## La2SnTe (R-3m)
r2SCAN results
average volume per atom: 36 A^3/atom

## AuGa5 (P-62m)
LDA results
average volume per atom: 17 A^3/atom

## L12 Mn3Ir (Pm-3m)
r2SCAN results
average volume per atom: 14 A^3/atom

## B1 silver bromide
r2SCAN0 results
average volume per atom: 24 A^3/atom
expt.: volume 24.04 Å³/atom (diffraction)

## W3Co2Al3 (P-62m), +2.4% biaxial strain in the (11-20) plane
SOGGA results
average volume per atom: 14 A^3/atom

## LaFI2 (R3m)
r2SCAN+D3(BJ) results
average volume per atom: 31 A^3/atom

## Pt4V (Cmmm)
r2SCAN results
average volume per atom: 15 A^3/atom

## MgScPtCu (F-43m)
r2SCAN+rVV10 results
average volume per atom: 16 A^3/atom

## RbTaF6 (rubidium hexafluorotantalate) (Fm-3m)
PBEsol+D3(BJ)-ATM results
average volume per atom: 25 A^3/atom

## AgMg3Sr (P21/m)
r2SCAN results
average volume per atom: 26 A^3/atom

## Au2Zn3Cu3 (Pmmm), 1 + 1 superlattice
PBEsol results
average volume per atom: 14 A^3/atom

## Y5SbTe4 (I4/mmm)
r2SCAN results
average volume per atom: 30 A^3/atom

## MgB2GeN4 (I-42m), under 16 GPa pressure
PBEsol results
average volume per atom: 8 A^3/atom

## MgZn5O6 (C222)
PBEsol results
average volume per atom: 12 A^3/atom

## Mg2ZrO4 (Imma)
r2SCAN results
average volume per atom: 12 A^3/atom

## MgI2 (Ibam)
HSE06+D3 results
average volume per atom: 38 A^3/atom
expt.: MgI2 (P-3m1): volume 34.18 Å³/atom (150 K, diffraction)

## Ni2Hf2SiGe3 (Amm2)
HSE06 results
average volume per atom: 15 A^3/atom

## Pd5Co (Cmmm)
r2SCAN results
average volume per atom: 14 A^3/atom

## Pd2Al (C2/m)
HISS results
average volume per atom: 14 A^3/atom

## CdAg2O4 (I41/a)
PBEsol results
average volume per atom: 12 A^3/atom

## Pu2CeRb2S6 (C2/m)
r2SCAN+rVV10 results
average volume per atom: 31 A^3/atom

## VCrIrAl (F-43m)
r2SCAN results
average volume per atom: 13 A^3/atom

## NaCdPS4 (I-4)
r2SCAN+rVV10 results
average volume per atom: 26 A^3/atom

## AgVO5Se (Pbcm)
r2SCAN results
average volume per atom: 14 A^3/atom